Calculated properties

| Crystal | Space group | System | Theory | Result | experiment |
|---|---|---|---|---|---|
| monoclinic Mg2Si2GeO8 | No. 5 | - | sX-LDA | theoretical smallest direct gap 6.435 eV | - |
| orthorhombic Ba3Ga2Al2 | No. 71 | - | DFT-r2SCAN | elastic constant (C44) 18.9 GPa; elastic constant (C55) 5.4 GPa; elastic constant (C66) 19.2 GPa | - |
| hexagonal Zr3Ti2Bi3 | No. 193 | - | DFT-r2SCAN | sizes of spin moments (with spin-orbit coupling, Zr) 0.23 μB; net spin moment (with spin-orbit coupling) 1.17 μB per formula unit | - |
| orthorhombic BaSrMgSbAs | No. 36 | - | r²SCAN+rVV10 | mean on site force constant (Ba) 76 N/m; mean on site force constant (Sr) 58 N/m; mean on site force constant (Mg) 66 N/m; mean on site force constant (Sb) 82 N/m; mean on site force constant (As) 80 N/m | - |
| CuPtS2 | Pmna | - | DFT-r2SCAN | states at the Fermi level 0.30 per eV per atom | - |
| 27H-SiC | - | (0001) biaxial strain, ε = +1% | r²SCAN+D3(BJ)-ATM | volume 10.4 Å³/atom | unstrained SiC (51-layer polytype, R3m): volume 10.34 Å³/atom (diffraction) |
| orthorhombic Cd2SnO4 | - | (100) biaxial strain, ε = +1.2% | DFT-HSE06 | theoretical band gap 2.05 eV | - |
| orthorhombic MgSi2B12 | No. 62 | - | DFT-r2SCAN | rms displacement at 298 K (Mg, a) 0.074 Å; rms displacement at 298 K (Mg, b) 0.125 Å; rms displacement at 298 K (Mg, c) 0.061 Å; rms displacement at 298 K (Si, a) 0.053 Å; rms displacement at 298 K (Si, b) 0.054 Å; rms displacement at 298 K (Si, c) 0.054 Å | - |
| tetragonal TiAlGe | No. 129 | - | DFT-r2SCAN | reflectance (450 nm) 52 %; reflectance (550 nm) 50 %; reflectance (633 nm) 51 %; reflectance (650 nm) 51 % | - |
| monoclinic AgC12N2H8Cl | No. 5 | - | r²SCAN+rVV10 and r²SCAN | hole Frohlich coupling 2.57; hole polaron binding 48 meV; hole polaron mass 3.4 m_e; mean longitudinal polar phonon 19 meV | - |
| CaB5O8(OH)·H2O | P21/c | interstitial H, in the growth that favours it most | r²SCAN+rVV10 with HSE06 band edges | formation energy with Fermi level at valence band top (charge +1) -2.48 eV; formation energy with Fermi level at valence band top (charge -1) 5.85 eV | - |
| HfTaIn4 | P4/mmm | - | DFT-PBEsol | lowest optical phonon at the zone centre (negative if imaginary) 62.06 cm⁻¹ | - |